Simulation summary

compound, symmetry, functional, volume per atom [A^3/atom], experiment
Ca8InSn2, C2/m, r2SCAN meta-GGA, 33, -
Rh6IrPt, P4/mmm, r2SCAN meta-GGA, 14, -
defect pyrochlore AgSbO3, -, r2SCAN meta-GGA, 14, "volume = 13.44 Å³/atom (298 K, diffraction)"
P2Se, C2/m, r2SCAN+rVV10, 26, -